DFT results

chalcopyrite zinc germanium arsenide; vdW-DF3-opt2; longitudinal speed of sound 4.66 km/s; transverse speed of sound 2.70 km/s; Debye temperature 311 K; vs expt.: transverse speed of sound 2.73 km/s, Debye temperature 263 K (from elastic constants)
Bi$_4$O$_5$F$_2$ (P$\bar{1}$, triclinic); r²SCAN; field gradient Vzz (F) -4.69 ×10²¹ V/m²; field gradient's asymmetry (F) 0.97
β-zirconium molybdate, uniaxially strained by -2.25% along [001]; r²SCAN; longest distance from Zr to its first shell of neighbours 2.263 Å; mean transverse strain 0.579 %
Hg$_3$(BF$_4$)$_2$S$_2$ (R$\bar{3}$m, rhombohedral); HSE06+D3; calculated least direct gap 5.18 eV; density 4.94 g/cm³
Heusler LaAu2In (Fm-3m); r²SCAN; volume 23.3 Å³/atom
Y$_3$Co$_7$Al$_2$ (R$\bar{3}$m, rhombohedral); r²SCAN; mean Bader charge (Y) 1.53 e; mean Bader charge (Co) -1.03 e; mean Bader charge (Al) 1.30 e
Sc$_3$Ag$_8$ (C2/m, monoclinic); r²SCAN; interband ε2 (3 eV) 10; interband ε2 (5 eV) 6.1
V$_3$(P$_2$S$_6$)$_2$ (001) surface (C2, monoclinic), outermost layer 3 S, subsurface P and V and, on the other side, outermost layer 3 S, subsurface P and 2 V; r2SCAN+rVV10; mean surface energy 0.16 J/m²; cleavage energy 19.5 meV/Å²; mean tensile surface stress averaged over directions 0.0 N/m
MgHg$_3$Se$_4$ (P$\bar{4}$3m, cubic), nickel at the magnesium position (Ni$_\text{Mg}$); r2SCAN+rVV10 with HSE06 band edges; transition level above valence band (+1/0) 0.23 eV; transition level below conduction band (+1/0) 0.54 eV
Na2TiCrSe4 (P2/m); MACE-MPA-0 (machine-learned potential); volume 21.5 Å³/atom
Li$_5$Ag(PO$_4$)$_2$ (Pm, monoclinic); r²SCAN; bulk modulus 75 GPa
Sr$_2$YInS$_5$ (Cmc2$_1$, orthorhombic); r²SCAN; electronic permittivity 5.48; ionic permittivity 18.4; refractive index 2.34; birefringence 0.038; reflectance below the gap 0.161; electronic polarisability 31.5 Å³ per formula unit
YRh2B2 (I4/mmm); r²SCAN; states at the Fermi level 0.25 per eV per atom
BaIn$_2$Sn$_2$ (I4/mmm, tetragonal); r²SCAN; volume 32.0 Å³/atom
K2Cu2ThS4 (C2/m); HSE06; calculated band gap 1.89 eV; vs expt.: optical gap 2.17 eV (at an unstated temperature, by optical spectroscopy)
TaNb$_2$Au$_6$ (R$\bar{3}$m, rhombohedral), external pressure of 2 GPa; PBEsol (remark: without LO-TO splitting); top optical phonon 194 cm-1